Calculated properties

Compound & Space group & System & Method & Remark & V/N [Å³/atom] & expt. \\
\hline
Sn$_3$NiCa$_2$ & Fmmm, No. 69 & - & DFT-r2SCAN & - & 26.3 & - \\
PtLa & P6$_3$/mmc, No. 194 & - & WC & - & 25.8 & - \\
NiRh$_5$ & P4/mmm, No. 123 & under an applied pressure of 4 GPa & SG4 & - & 12.8 & - \\
chlorine azide & Pbcm, No. 57 & - & HSE06+D3 & - & 20.5 & - \\
Ga$_4$Au$_3$AgO$_8$ & R$\bar{3}$m, No. 166 & - & MACE-MPA-0 (machine-learned potential) & - & 12.6 & - \\
Al$_6$Ag$_2$AsP$_3$Te$_4$ & Fmm2, No. 42 & - & PET-OMat-S (machine-learned potential) & - & 26.0 & - \\
Mg$_3$PN$_3$ & P6$_3$/mmc, No. 194 & under an applied pressure of 4.5 GPa & CAM-B3LYP & - & 12.3 & - \\
IrNiW$_2$ & Pmmm, No. 47 & - & DFT-r2SCAN & - & 14.1 & - \\
Rh$_5$Mg & P$\bar{6}$2m, No. 189 & under biaxial strain of -1% in the (0001) plane & N12 & - & 13.8 & - \\
PdPt$_2$RhSc$_4$ & R$\bar{3}$m, No. 166 & - & mBEEF & - & 17.4 & - \\
HfCr$_2$TlO$_8$ & P2/c, No. 13 & - & r2SCAN+U & - & 17.1 & - \\
ZrO1.875S0.125 & P21/c & random alloy & DFT-r2SCAN & - & 12.2 & - \\
Au$_5$LuY$_2$ & Amm2, No. 38 & - & optB88-vdW & doubtful & 21.9 & - \\
CuRu$_5$Y$_6$ & Cmmm, No. 65 & - & DFT-r2SCAN & - & 19.7 & - \\
Y4N2STeSe & P1, no. 1 & - & SevenNet-l3i5+D3(BJ) (machine-learned potential) & - & 21.9 & - \\
Pd$_5$Ca & P6/mmm, No. 191 & - & DFT-r2SCAN & - & 17.9 & volume = 16.15 Å³/atom (diffraction) \\
MnCo2Fe9 & P4/mmm & - & DFT-PBEsol & doubtful & 10.2 & - \\
antifluorite lithium telluride & Fm$\bar{3}$m, No. 225 & - & DFT-PBE & - & 23.1 & volume = 22.93 Å³/atom (diffraction) \\
Cs$_2$Cu$_2$P$_6$O$_{18}$·8H$_2$O & P$\bar{1}$, No. 2 & - & r2SCAN+U & - & 11.5 & volume = 11.66 Å³/atom (diffraction) \\
CoInSi & P21/m & +2% biaxial strain in the (010) plane & DFT-HSE06 & - & 15.5 & - \\
A15 Ta3Au & Pm-3n & -0.5% biaxial strain in the (001) plane & r2SCAN+SOC & - & 17.5 & unstrained Ta3Au (Pm-3n): volume = 17.78 Å³/atom (diffraction) \\
Si$_7$Ge$_2$Sn$_5$ & R3m, No. 160 & - & GFN1-xTB (tight binding) & - & 25.9 & - \\
Mn$_2$CrGeN & I4/mcm, No. 140 & - & DFT-r2SCAN & - & 12.7 & - \\
SrIrPd2Ga4 & R-3m & - & DFT-r2SCAN & - & 18.5 & - \\